Simulation summary

* argutite (GeO2): DFT-PBEsol a-axis length 4.430 Å, length of lattice vector c 2.886 Å, ρ 6.135 g/cm³, mean NN distance 1.885 Å, shortest Ge nearest-neighbour distance 1.885 Å, maximum first-shell bond length around germanium 1.919 Å [experiment: a = 4.396 Å (298 K, X-ray powder diffraction), density 6.28 g/cm³ (tetragonal, single crystal)]
* anti-Ruddlesden-Popper Sr4P2O (I4/mmm): DD-RSH-CAM with spin-orbit coupling computed DD-RSH-CAM direct–fundamental gap difference Eg,dir − Eg 0.04 eV
* SrGaCl3 (R3c): r2SCAN+rVV10 atomic volume 31.0 Å3/atom
* KTi3Bi3Te (R-3m): DFT-r2SCAN formation energy from the elements -0.47 eV/atom